QSGW gives K2CdTiSe4 (I-42m) a minimum direct band gap (QSGW) of 3.40 eV. Experiment gives Sr3BiN (Pm-3m) an optical gap of 0.89 eV (at an unstated temperature, by diffuse reflectance, on a powder). QSGW gives antiperovskite Sr3BiN a minimum direct band gap (QSGW) of 1.60 eV.